DFT results

DFT (PBEsol) predicts that zinc-blende CuI has an average linear thermal expansion coefficient at 300 K of 13.94 ppm/°C, an overall Grueneisen parameter (T = 300 K) of 1.341, an isobaric heat capacity Cp at T = 300 K of 49.38 J/(mol K) and a standard entropy at 298.15 K of 88.90 J/(mol K). In the lab, it shows a linear thermal expansion coefficient of 19.2 10⁻⁶/K, a heat capacity of 52.6 J/(mol K) (sphalerite) and a standard entropy of 96.6 J/(mol K) (298.15 K, from the low-temperature data reported by King et al.).
PET-OMAD-S (machine-learned potential) gives PbS2Y in P4/mmm, no. 123 an average linear thermal expansion coefficient at 300 K of 14.76 ppm/°C, an overall Grueneisen parameter (T = 300 K) of 1.939, an isobaric heat capacity Cp at T = 300 K of 97.40 J/(mol K) and a standard entropy at 298.15 K of 151.36 J/(mol K).
DFT (PBEsol) predicts that CdSe2Zn in R3m, no. 160 has a lowest optical phonon frequency at Γ (imaginary shown as negative) of 39.76 1/cm, an average linear thermal expansion coefficient at 300 K of 6.161 ppm/°C, an overall Grueneisen parameter (T = 300 K) of 0.669, an isobaric heat capacity Cp at T = 300 K of 95.92 J/(mol K) and a standard entropy at 298.15 K of 158.76 J/(mol K).
DFT-LDA gives rock-salt SSr an average linear thermal expansion coefficient at 300 K of 12.21 ppm/°C, an overall Grueneisen parameter (T = 300 K) of 1.414, an isobaric heat capacity Cp at T = 300 K of 47.82 J/(mol K) and a standard entropy at 298.15 K of 66.20 J/(mol K). In experiments on it, the linear thermal expansion coefficient is 14 10⁻⁶/K (rock salt, 298 K), the heat capacity is 11.64 cal/(mol K) (293 K) and the standard entropy is 68.4 J/(mol K).
PBEsol, harmonic predicts that Hf6Rh16Si7 in Fm-3m, no. 225 has an upper bound over lower bound of the lowest phononic bandgap from DFT-PBEsol (taken as 1 without a gap) of 1.18, a zero-point vibrational energy calculated with PBEsol of 34.8 meV atom⁻¹, a phonon entropy at 298 K calculated with the PBEsol functional of 914 J/(mol K) and a PBEsol harmonic phonon heat capacity CV at 298 K of 667 J/(mol K).
PET-OMat, harmonic (on a structure that the potential relaxed and DFT didn't) gives AsEuO4 in I41/amd, no. 141 an upper-to-lower edge frequency ratio of the lowest phonon band gap (machine-learning potential, 1 if no gap) of 1.67, a zero-point energy from a machine-learned potential of 62.5 meV atom⁻¹, a vibrational contribution to the entropy at T = 298 K (ML potential) of 138.0 J/(mol K) and a harmonic phonon heat capacity at 298 K calculated with a machine-learned potential of 117.0 J/(mol K).
a learned potential, harmonic, on a structure that the potential relaxed and DFT didn't gives Rb2Te9 in C2, no. 5 an upper-to-lower edge frequency ratio of the lowest phonon band gap (machine-learning potential, 1 if no gap) of 1.06, a zero-point energy from a machine-learned potential of 15.3 meV atom⁻¹ and a vibrational contribution to the entropy at T = 298 K (ML potential) of 565 J/(mol K).
PET-OMAD-S (machine-learned potential) predicts that O2RbTl in R-3m, no. 166 has a standard entropy at 298.15 K of 126.84 J/(mol K).
PET-OMAD-S (machine-learned potential) predicts that BeTe in F-43m, no. 216 has an average linear thermal expansion coefficient at 300 K of 6.991 ppm/°C, an overall Grueneisen parameter (T = 300 K) of 0.795, an isobaric heat capacity Cp at T = 300 K of 41.28 J/(mol K) and a standard entropy at 298.15 K of 53.30 J/(mol K). Experimentally, BeTe (F-43m) has a linear thermal expansion coefficient of 7.66 10⁻⁶/K (zinc blende, 300 K).
DFT (PBEsol) gives GaBP2 in P-4m2 an average linear thermal expansion coefficient at 300 K of 4.310 ppm/°C, an overall Grueneisen parameter (T = 300 K) of 0.738, an isobaric heat capacity Cp at T = 300 K of 76.64 J/(mol K) and a standard entropy at 298.15 K of 73.24 J/(mol K).
DFT (PBEsol) predicts that LiPtGa2 in Fm-3m has a lowest optical phonon frequency at Γ (imaginary shown as negative) of 136.2 1/cm, an average linear thermal expansion coefficient at 300 K of 15.31 ppm/°C, an overall Grueneisen parameter (T = 300 K) of 2.004, an isobaric heat capacity Cp at T = 300 K of 95.08 J/(mol K) and a standard entropy at 298.15 K of 136.12 J/(mol K).
DFT (PBEsol) predicts that C4TaTi3 in Pm-3m, no. 221 has an average linear thermal expansion coefficient at 300 K of 5.466 ppm/°C, an overall Grueneisen parameter (T = 300 K) of 1.659, an isobaric heat capacity Cp at T = 300 K of 141.76 J/(mol K) and a standard entropy at 298.15 K of 114.16 J/(mol K).